DFT results

Crystal, Space group, System, Method, Result, lab value
Mn3 P1, I-4, +0.8% uniaxial deformation along [001], SevenNet-l3i5 (machine-learned potential), average volume per atom 11.0 Å3/atom, unstrained Mn3 P1 (I-4): volume = 12.13 Å³/atom (diffraction)
Al2 Mg1 Pd2 Ti1, P-3m1, -, DFT (r2SCAN), plasma energy 3.90 eV; root-mean-square Fermi velocity 3.98 ×10⁵ m/s; product of electrical resistivity ρ and carrier mean free path λ 14.0 ×10⁻¹⁶ Ω m²; lowest plasma frequency ωp 3.54 eV; ħω_p (max) 4.53 eV; ρλ product along the best axis 11.0 ×10⁻¹⁶ Ω m², -
Ag3 Rb3 Sb2, R-3m, -, PET-OMat-S+D3(BJ) (machine-learned potential), lowest zone-centre optic mode frequency (negative when imaginary) 39.29 1/cm, -
(110) C1 Co1 Lu1 surface, P2₁/c, treated as non-magnetic, DFT (r2SCAN), specific surface energy 1.66 J/m², -